Simulation summary

[HSE06] orthorhombic tin(II) telluride in Pnma, No. 62: calculated E_g (direct) = 0.987 eV [observed: SnTe (NaCl type, Fm-3m): band gap 0.18 eV (300 K)]
[HSE06] monoclinic Cu2MgSiSe3S in Cm, No. 8: ion-clamped dielectric constant = 6.19, refractive index n = 2.49, Δn = 0.102, normal-incidence reflectance below the band gap = 0.182, electronic contribution to the polarizability = 25.5 Å³ per formula unit
[r²SCAN+rVV10] L12 Pt3Al (remark: doubtful: it includes the strain energy of another functional's geometry): formation enthalpy = -0.72 eV atom⁻¹ [observed: Pt3Al (P4/mbm): formation enthalpy -280 kJ/mol (quoted from the de Boer 1988 and Pretorius 1991 compilations)]
[r²SCAN with HSE06 band edges] triclinic NaPr(SeO4)2 in P-1, No. 2, F replacing O, on the 2i (0.44, 0.41, 0.18) site: number of unpaired electrons in the +1 charge state = 0.00, number of unpaired electrons in the 0 charge state = 1, number of unpaired electrons in the -1 charge state = 0.00
[AFQMC on cohesion (against r²SCAN+rVV10)] tetragonal Cu2HgBr4 in I-42m, No. 121: ΔE_coh (AFQMC − DFT) = -0.12 eV atom⁻¹
[r2SCAN] LaSc4In5 in P4/mmm: worst-axis ρ_0λ = 73.2 ×10⁻¹⁶ Ω m²
[HSE06] Cu(O2)F2 in C2/m: calculated band-gap energy = 3.83 eV
[HSE06] Cu10InSn in C2/m: calculated band-gap energy = 0.00 eV
[r2SCAN] LaRhIrGe2 in P4/nmm: worst-axis ρ_0λ = 35.4 ×10⁻¹⁶ Ω m²
[r2SCAN] amorphous Co66Fe22B12 (remark: a learned potential made the glass): ρ = 8.28 g/cc
[r²SCAN+rVV10] tetragonal CsAuO in I4/mmm, No. 139, at a temperature of 300 K: cubic-to-harmonic force ratio in percent at classical thermal displacements = 23, percentage contribution of four-phonon processes to the scattering of heat-carrying phonons = 9, tunnelling contribution as a percentage of thermal conductivity = 7
[HSE06 with spin–orbit coupling] AgPdO2 in P2/m: intrinsic σ/τ at 600 K = 8.5e-05 ×10¹⁸ per Ω m s, intrinsic σ/τ at 900 K = 0.0083 ×10¹⁸ per Ω m s
[anisotropic Eliashberg theory in r²SCAN] hexagonal Sc3Si5 in P-62m, No. 189: superconducting transition temperature from anisotropic Eliashberg theory in r2SCAN, including any correction for spin-orbit coupling = 2.4 K
[r2SCAN] tetragonal Ba2Nb5O9 in P4/mmm, No. 123: a-axis length = 4.179 Å, lattice parameter c = 12.24 Å, mass density = 6.857 g/cc, mean nearest-neighbour (NN) spacing = 2.163 Å, minimum distance from Ba to its nearest neighbors = 2.853 Å, maximum first-shell Ba–neighbour separation r_max = 2.957 Å [observed: a = 4.171, c = 12.226 Å (diffraction)]
[r2SCAN] tetragonal WCrSi2 in P4mm, No. 99: elastic modulus c11 = 350 GPa, elastic modulus c12 = 168 GPa, elastic modulus c13 = 179 GPa, elastic modulus c33 = 443 GPa, elastic modulus c44 = 217 GPa, elastic modulus c66 = 205 GPa
[r2SCAN] triclinic AgCuCd2F8 in P-1, No. 2: E_hull = 32 meV per atom, cohesive energy per atom = 3.34 eV atom⁻¹, mass density = 5.87 g/cc